Ba6As2I3Cl (C2/m, no. 12) by r2SCAN+rVV10 → enthalpy of formation -1.82 eV atom⁻¹
CaAgBiCl6 (P-31c) by r2SCAN+rVV10 → zz component of the Bi electric-field-gradient tensor in its principal axis system 4.94 ×10²¹ V/m², Bi quadrupolar asymmetry parameter ηQ 0.00, Bi quadrupolar coupling constant CQ (absolute value) 50.4 MHz, position of the highest-frequency peak in the bismuth NQR spectrum 8.40 MHz, zz component of the Cl electric-field-gradient tensor in its principal axis system 9.50 ×10²¹ V/m², Cl quadrupolar asymmetry parameter ηQ 0.80
a-SiO2/largely crystalline HfO2 with a mixed LuO_x–NbO_x layer (75% Lu, 25% Nb) by r2SCAN with HSE06's opening (remark: a learned potential made the glass) → calculated VBM-to-CBM gap of the slab 4.433 eV
amorphous 74.2HfO2–18.2Al2O3–7.5Y2O3 (mol%) by r2SCAN with HSE06's shift (remark: a learned potential made the glass) → calculated Tauc optical gap 5.771 eV, real part of the refractive index at 633 nm 1.981
NbAgIn2 (P4/mmm, no. 123) by MACE-MPA-0 (machine-learned potential) → lowest zone-center optical phonon frequency (negative if imaginary) 88.29 cm-1
InTiF4 (C2/c, no. 15) by r2SCAN+U → E_above_hull 0.0 meV per atom, density ρ 4.33 g/cc
KCuZrSe3 (Cmcm), Ba on K's site by r2SCAN with HSE06 band edges → (1+/0) charge transition level above the VBM 1.01 eV, (1+/0) charge transition level below the CBM 0.00 eV
PuSnOSe2 (P4/nmm) by r2SCAN+rVV10 → DOS(EF) (with SOC) 0.61 per eV per atom
NiSnO3 (R-3, no. 148) by r2SCAN+U → magnetic moment 0.00 μB per atom
CuHg2GaTeS3 (P1, no. 1) by PBEsol → lowest zone-center optical phonon frequency (negative if imaginary) 30.68 cm-1
EuMg2Sb2 (P-3m1) by r2SCAN+rVV10, corrected for spin-orbit coupling → enthalpy of formation -0.91 eV atom⁻¹
CaPdGe (Imm2) by r²SCAN → enthalpy of formation -0.83 eV atom⁻¹
Pb2BiCu3O7 (Pmmm, no. 47), gap: HSE06 by Meep, on r2SCAN → mask-induced best-focus difference between two pitches 6.1 nm, dense-line contrast of the mask 98.3 %
AgVO2(IO3)2 (Pccn), on the r2SCAN structure by G₀W₀@r2SCAN, plus r2SCAN's shift by spin-orbit coupling → calculated minimum direct energy gap 3.03 eV
Rb2Na2SeTe (P4mm, no. 99) by PBEsol → effective mass of electrons 0.22 mₑ
Ba2Sr2As2O (I4/mmm, no. 139) by HSE06+SOC → intrinsic electron or hole concentration at 600 K 6.1e+14 cm⁻³, intrinsic electron or hole concentration at 900 K 4.3e+16 cm⁻³
Pd3Se2 (R32) by r²SCAN → nearest-neighbour Pd–Se distance 2.54 Å
Hf3TiSe4Te4 (P3m1, no. 156), substitutional Sc on the Hf site (Sc_Hf) (next to 3 Se and 3 Te), 1 in 9 by MACE-MPA-0 (machine-learned potential) (remark: doubtful: it includes the strain energy of another functional's geometry) → substitution energy -0.37 eV
CsCrH4 (C2/m, no. 12) by r²SCAN → calculated band gap 1.50 eV
Ca2HfO4 (Pbam, no. 55), substitutional N on the O site (N_O), site 4g at 0.23 0.04 0 by r2SCAN with HSE06 band edges → zero-phonon transition energy for electron capture by the q = 0 defect 3.46 eV, dFC (electron capture, initial charge state 0) 1.33 eV, avg. phonon energy (e⁻ capture at q = 0) 50 meV, lower-bound estimate of the Huang–Rhys parameter S for electron trapping in charge state 0 26.6, emission peak energy for radiative electron capture in charge state 0 2.13 eV
IrWSe4 (Cm, no. 8) by r2SCAN+rVV10 shifted to the HSE06 gap → RI at 589 nm (almost normal to the bc plane) 3.17, index of refraction at 589 nm along a principal axis tilted 11° from b 4.17, refractive index n for 589 nm light polarised at 11° to the c axis 4.15
Sb3O(PO4)3 (P2_1/m, no. 11) by r²SCAN → electron effective mass along the b axis 0.40 mₑ, effective mass of electrons at an angle of 14° to the normal of the (100) plane 2.8 mₑ, effective mass mn* for electrons 14° away from the c axis 13 mₑ
beta-InSe by HSE06+D3 → calculated band gap 1.21 eV [experiment: band gap 1.28 eV]
La2ZnMoO6 (P-1, no. 2) by r2SCAN+U → K/μ 3.04, speed of longitudinal sound waves 5.69 km s⁻¹, transverse sound velocity 2.72 km s⁻¹, Debye-averaged speed of sound 3.06 km s⁻¹, Debye temperature 389 K, minimum lattice thermal conductivity κ_min 1.1 W/m-K
Ir (100) grown on MgS (100) by r2SCAN+rVV10 (remark: this method failed a lab check: work of separation) → interface separation energy 1.67 J/m²
Ba2AgTl3 (Cm, no. 8) by r²SCAN → interband ε2 at 3 eV 12, interband ε2 at 5 eV 3.8
CsNa2PuCl6 (R3) by r2SCAN+U → on-site magnetic moment m_Pu 4.72 Bohr magnetons
Y2CuAl3 (R-3m, no. 166) by r²SCAN → bulk modulus 86 GPa
NiSe2 (P-3m1), -1.2% biaxial strain in the (0001) plane by HSE06+D3(BJ) → lowest zone-center optical phonon frequency (negative if imaginary) 149.1 cm-1
Y3HfBi5 (P6_3/mcm, no. 193) by r2SCAN+rVV10 → 4d-projected local density of states at the Fermi level per eV per yttrium atom 0.33, 5d-projected local density of states at the Fermi level per eV per hafnium atom 0.46, 6s-projected local density of states at the Fermi level per eV per bismuth atom 0.010, 6p-projected local density of states at the Fermi level per eV per bismuth atom 0.35
Pd9InGa2 (P4/mmm) by r²SCAN → mean imaginary part of the interband dielectric function from 800 to 2500 nm 27
Y2Pd3AuAl4 (P-4m2) by r²SCAN → interband ε2 at 0.5 eV 101, interband ε2 at 0.75 eV 41, interband ε2 at 1 eV 24, interband ε2 at 1.25 eV 15, interband ε2 at 1.5 eV 16, interband ε2 at 2 eV 8.0